Calculated properties

LaPt3Be2 (P6/mmm) was studied in r²SCAN, harmonic, where its upper-to-lower edge frequency ratio of the lowest phonon band gap (r2SCAN, 1 if no gap) equals 1.74, its zero-point energy EZP from r2SCAN phonons equals 39.6 meV atom⁻¹ and its S_vib(298 K, r2SCAN) equals 197.4 J/(mol K). Mn12N5 (P-31m) was studied in DFT-r2SCAN, where its formation energy relative to the convex hull equals 44 meV atom⁻¹, its E_coh equals 4.08 eV atom⁻¹, its density of states at the Fermi level equals 0.44 per eV per atom, its unrenormalised electronic heat capacity coefficient equals 17.7 mJ/(mol K²) and its D_calc equals 6.20 g/cm³. Ni4Zn3Al (I4/mmm) (at 5 GPa) was studied in PBEsol+DMFT, where its linear specific heat coefficient γ equals 7.600 mJ/(mol K²). Ag2Zn4Ga5 (C2/m) was studied in DFT-r2SCAN, where its formation energy relative to the convex hull equals 104 meV atom⁻¹, its E_coh equals 2.27 eV atom⁻¹, its density of states at the Fermi level equals 0.27 per eV per atom, its unrenormalised electronic heat capacity coefficient equals 7.0 mJ/(mol K²) and its D_calc equals 7.36 g/cm³. NaCu3VS4 (P-43m) was studied in DFT-r2SCAN, where its formation energy relative to the convex hull equals 52 meV atom⁻¹, its E_coh equals 4.00 eV atom⁻¹, its density of states at the Fermi level equals 0.27 per eV per atom, its unrenormalised electronic heat capacity coefficient equals 5.85 mJ/(mol K²) and its D_calc equals 3.74 g/cm³. Within r²SCAN+rVV10, Cd2Zn2TeSe3 (C2) is found to have a heat capacity at 50 K and constant volume of 81.6 J/(mol K), a heat capacity at 100 K and constant volume of 144.8 J/(mol K), a heat capacity at 200 K and constant volume of 182.4 J/(mol K), a heat capacity at 298 K and constant volume of 191.2 J/(mol K), a heat capacity at 600 K and constant volume of 197.6 J/(mol K) and a heat capacity at 1000 K and constant volume of 199.2 J/(mol K). Within DFT-r2SCAN, manganese-boron metallic glass (75 at.% Mn and 25 at.% B) (remark: a learned potential made the glass) is found to have a phonon entropy Sph (T = 300 K) of 3.01 k_B per atom and a zero-point energy of 49.9 meV atom⁻¹. IrPdSb (P2_1/m) was studied in DFT-r2SCAN, where its formation energy relative to the convex hull equals 91 meV atom⁻¹, its E_coh equals 4.84 eV atom⁻¹, its density of states at the Fermi level equals 0.20 per eV per atom, its unrenormalised electronic heat capacity coefficient equals 1.41 mJ/(mol K²), its D_calc equals 13.16 g/cm³ and its DFT+SOC formation energy equals -0.225 eV atom⁻¹. Within DFT-r2SCAN, Y2Zn5Ga (Cmcm) is found to have a formation energy relative to the convex hull of 9 meV atom⁻¹, an E_coh of 2.78 eV atom⁻¹, a density of states at the Fermi level of 0.45 per eV per atom, an unrenormalised electronic heat capacity coefficient of 8.56 mJ/(mol K²) and a D_calc of 6.45 g/cm³. Within PET-OMAD-S (machine-learned potential), CuO (P42/mmc) is found to have a wavenumber of the lowest-lying optical phonon at the Brillouin zone centre (negative if imaginary) of 162.4 cm⁻¹, a direction-averaged CLTE at room temperature of 5.743 ×10⁻⁶ K⁻¹, a macroscopic Grüneisen parameter at room temperature of 0.750, a Cp (300 K) of 41.22 J/(mol K) and an entropy at 298.15 K of 47.00 J/(mol K). When CuO (C2/c) is measured, the linear thermal expansion coefficient is 9.3 10⁻⁶/K (293 to 873 K) and the heat capacity is 42.3 J/(mol K) (298.15 K, evaluated compilation). When CuO (tenorite, C2/c) is measured, the standard entropy is 43 J/(mol K) (298 K). TlCu2O2 (Imma) was studied in DFT-r2SCAN, where its heat capacity at 50 K and constant volume equals 40.0 J/(mol K), its heat capacity at 100 K and constant volume equals 63.5 J/(mol K), its heat capacity at 200 K and constant volume equals 91.0 J/(mol K), its heat capacity at 298 K and constant volume equals 105.5 J/(mol K), its heat capacity at 600 K and constant volume equals 119.0 J/(mol K) and its heat capacity at 1000 K and constant volume equals 122.5 J/(mol K). a-Sn0.29In0.28Ga0.26Si0.17O1.73 was studied in r²SCAN+rVV10 (remark: a learned potential made the glass), where its phonon entropy Sph (T = 300 K) equals 2.33 k_B per atom and its zero-point energy equals 73.7 meV atom⁻¹. The (100) surface of VWMoGe6 (Fmm2) (4.6 Å film) was studied in PBEsol+DMFT, where its linear specific heat coefficient γ equals 14.895 mJ/(mol K²). D019 Mn3Ga was studied in DFT-r2SCAN, where its heat capacity at 50 K and constant volume equals 24.0 J/(mol K), its heat capacity at 100 K and constant volume equals 63.2 J/(mol K), its heat capacity at 200 K and constant volume equals 88.0 J/(mol K), its heat capacity at 298 K and constant volume equals 94.4 J/(mol K), its heat capacity at 600 K and constant volume equals 98.4 J/(mol K) and its heat capacity at 1000 K and constant volume equals 99.2 J/(mol K). Pb2WO5 (C2/m) was studied in a learned potential, harmonic, on a structure that the potential relaxed and DFT didn't, where its MLIP ratio of the top to the bottom of the first phonon gap (1 if gapless) equals 1.5, its zero-point vibrational energy (ZPVE) from a machine-learning interatomic potential equals 55.1 meV atom⁻¹ and its harmonic lattice entropy at 298 K from ML force field phonons equals 244.8 J/(mol K). Within DFT-r2SCAN, LaAuGe (P63mc) is found to have a phonon entropy at 50 K of 23.1 J/(mol K), a phonon entropy at 100 K of 58.2 J/(mol K), a phonon entropy at 200 K of 104.1 J/(mol K), a phonon entropy at 298 K of 132.9 J/(mol K), a phonon entropy at 600 K of 184.5 J/(mol K) and a phonon entropy at 1000 K of 222.6 J/(mol K). Within PBEsol+DMFT, HfV2SiC4 (P3m1) (at 8 GPa) is found to have a linear specific heat coefficient γ of 9.864 mJ/(mol K²). Within r²SCAN+rVV10, In4PbBi3 (I4/mcm) is found to have a formation energy relative to the convex hull of 53 meV atom⁻¹, an E_coh of 2.64 eV atom⁻¹, a density of states at the Fermi level of 0.41 per eV per atom, an unrenormalised electronic heat capacity coefficient of 7.84 mJ/(mol K²), a D_calc of 9.23 g/cm³ and a DFT+SOC formation energy of 0.017 eV atom⁻¹. Within DFT-r2SCAN, HfAu6Al (C2/m) is found to have a formation energy relative to the convex hull of 57 meV atom⁻¹, an E_coh of 4.15 eV atom⁻¹, a density of states at the Fermi level of 0.22 per eV per atom, an unrenormalised electronic heat capacity coefficient of 4.08 mJ/(mol K²), a D_calc of 16.58 g/cm³ and a DFT+SOC formation energy of -0.356 eV atom⁻¹. pyrite-type CdS2 was studied in DFT-r2SCAN, where its heat capacity at 50 K and constant volume equals 22.5 J/(mol K), its heat capacity at 100 K and constant volume equals 44.4 J/(mol K), its heat capacity at 200 K and constant volume equals 62.1 J/(mol K), its heat capacity at 298 K and constant volume equals 68.1 J/(mol K), its heat capacity at 600 K and constant volume equals 72.9 J/(mol K) and its heat capacity at 1000 K and constant volume equals 74.1 J/(mol K). Within PBEsol+DMFT, TiFe2Al (P4/mmm) (-2.25% biaxial strain in the (100) plane) is found to have a linear specific heat coefficient γ of 16.032 mJ/(mol K²). Within PBEsol+DMFT, TiCuZnAl (Pmmm) is found to have a linear specific heat coefficient γ of 7.408 mJ/(mol K²). Y4SiSe3 (Pm-3m) was studied in DFT-r2SCAN, where its formation energy relative to the convex hull equals 19 meV atom⁻¹, its E_coh equals 5.41 eV atom⁻¹, its density of states at the Fermi level equals 0.32 per eV per atom, its unrenormalised electronic heat capacity coefficient equals 5.92 mJ/(mol K²) and its D_calc equals 5.32 g/cm³. Within DFT-r2SCAN, HfZrAuN (Cmcm) is found to have a formation energy relative to the convex hull of 8 meV atom⁻¹, an E_coh of 6.36 eV atom⁻¹, a density of states at the Fermi level of 0.24 per eV per atom, an unrenormalised electronic heat capacity coefficient of 2.32 mJ/(mol K²), a D_calc of 12.66 g/cm³ and a DFT+SOC formation energy of -1.308 eV atom⁻¹. Within harmonic phonons (r²SCAN+U, with PBEsol+U's Born charges), MgMo2O5 (Cmcm) is found to have a vibrational entropy at 298 K (r2SCAN+U) of 142.4 J/(mol K), a phonon heat capacity at 298 K in the harmonic approximation (r2SCAN+U) of 150.4 J/(mol K), a lowest phonon frequency at cell-doubling wave vectors (r2SCAN+U, negative if imaginary) of 55 cm⁻¹, a ratio of upper to lower edge of the lowest phonon band gap (r2SCAN+U, 1 if no gap) of 1, a highest Γ-point phonon frequency without LO-TO splitting (r2SCAN+U) of 750 cm⁻¹ and an imaginary soft-mode frequency from r2SCAN with a Hubbard U correction (most negative value, 0 if none) of 0 cm⁻¹. Cr2MoVN4 (P-6m2) (-0.75% biaxial strain in the (0001) plane) was studied in PBEsol+DMFT, where its linear specific heat coefficient γ equals 14.496 mJ/(mol K²). LaGe (Cmcm) was studied in r²SCAN with the coupling to phonons, where its r2SCAN Sommerfeld coefficient equals 4.33 mJ/(mol K²). In experiments on LaGe (Pnma), the Sommerfeld coefficient is 5 mJ/(mol K²) (from the heat capacity, on a single crystal). Ba12Hf6Zr5TiO36 (Pmmm) was studied in r²SCAN, harmonic, at constant volume, where its constant-volume heat capacity at 298 K (r2SCAN, harmonic approximation) equals 1248 J/(mol K). Within r²SCAN+rVV10, Ba3TiS5 (I4/mcm) is found to have a phonon entropy at 50 K of 46.8 J/(mol K), a phonon entropy at 100 K of 127.8 J/(mol K), a phonon entropy at 200 K of 247.5 J/(mol K), a phonon entropy at 298 K of 327.6 J/(mol K), a phonon entropy at 600 K of 477.0 J/(mol K) and a phonon entropy at 1000 K of 590.4 J/(mol K). 3R-NbS2 (+2.25% shear strain between [11-20] and [1-100]) was studied in PBEsol+DMFT, where its linear specific heat coefficient γ equals 7.536 mJ/(mol K²). When unstrained NbS2 (phase not stated) is measured, the Sommerfeld coefficient is 10.71 mJ/(mol K²). MnCu3 (Pm-3m) was studied in DFT-r2SCAN, where its heat capacity at 50 K and constant volume equals 25.6 J/(mol K), its heat capacity at 100 K and constant volume equals 63.6 J/(mol K), its heat capacity at 200 K and constant volume equals 88.0 J/(mol K), its heat capacity at 298 K and constant volume equals 94.4 J/(mol K), its heat capacity at 600 K and constant volume equals 98.4 J/(mol K) and its heat capacity at 1000 K and constant volume equals 99.2 J/(mol K). Hf3Ti2In (Cmmm) was studied in PBEsol+DMFT, where its linear specific heat coefficient γ equals 19.602 mJ/(mol K²).